With HSE06 hybrid DFT, we obtain for cubic Ra3BaI8 in Pm-3m, No. 221 a calculated band-gap energy of 4.60 eV.

With r2SCAN+U+rVV10, we obtain for monoclinic Be2MnI6 in C2/m, No. 12 a net magnetic moment μ of 0.00 μB per atom.

Calculations on tetragonal Cd2ZrF8 in I-42m, No. 121 with r2SCAN0 yield a calculated minimum vertical gap between the valence and conduction bands of 8.64 eV, a crystallographic density D_x of 5.34 g/cm3 and an energy relative to competing phases of 14 meV atom⁻¹.

Calculations on tetragonal Rb2NiCoCl6 in P4/mmm, No. 123 with r2SCAN linear response yield an energy width of the spin-wave dispersion from a linear-response (LR) calculation of 171 meV, a paramagnetic Curie temperature θ_p from linear-response theory of -455 K, a linear-response magnon speed of 43.7 km s⁻¹ and a mean-field Néel temperature T_N from linear-response theory of 512 K.

Calculations on monoclinic OsGe2 in C2/m, No. 12 with r2SCAN meta-GGA yield a crystallographic density D_x of 11.82 g/cm3, an energy relative to competing phases of -11 meV atom⁻¹, a cohesive energy per atom of 5.35 eV/atom and a density of states at the Fermi level of 0.09 per eV per atom. Experimentally, it has a density of 11.9 g/cm³ (monoclinic, X-ray density).

Calculations on a sheet of Ga4TeSe3 in P2/m (1 layer) with r2SCAN+D3(BJ) yield a cleaving energy of 0.25 J m⁻².

Calculations on 3C-SiC in F-43m, No. 216 with DFT (PBEsol) yield a shear modulus (VRH average) of 187.2 GPa, a VRH Young's modulus of 438.3 GPa, a C11 of 390.3 GPa, a C12 of 137.8 GPa and a C44 of 243.8 GPa. Experimentally, SiC (F-43m) has a shear modulus of 168 GPa (β, single crystal, unrelaxed, resolved on {111}<110> slip system, from measured elastic constants), a Young's modulus of 410 GPa (3C, polycrystal), a C11 of 399 GPa (3C, Brillouin spectroscopy), a C12 of 142 GPa (zinc blende (3C, beta), quoted earlier experiment) and a C44 of 256 GPa (β, single crystal, 298 K).

With HSE06 hybrid DFT, we obtain for triclinic LiHSO4 in P1, No. 1 a calculated minimum vertical gap between the valence and conduction bands of 8.23 eV.

Calculations on rhombohedral ZnSiN2 in R3m, No. 160 with SevenNet-l3i5+D3(BJ) (machine-learned potential) (remark: without LO-TO splitting) yield a maximum zone-center phonon frequency (no LO-TO splitting) of 1046 1/cm.

With r2SCAN+rVV10, we obtain for trigonal Ba2AcN2Cl in P-3m1, No. 164 a net magnetic moment μ of 0.00 μB per atom.

With PET-OMat-S (machine-learned potential), we obtain for rhombohedral GeSi5C2 in R3m, No. 160 (+2% (0001) biaxial strain) an energy relative to the unstrained structure of 5.692 meV atom⁻¹ and a direction-averaged in-plane stress σ_ip (positive for tension) of 3.106 GPa.

Calculations on a two-dimensional crystal of monoclinic Sb4SeTe5 in Cm, No. 8 (2-layer-thick film) with PET-OMat-S+D3(BJ) (machine-learned potential) yield a cleaving energy of 0.40 J m⁻².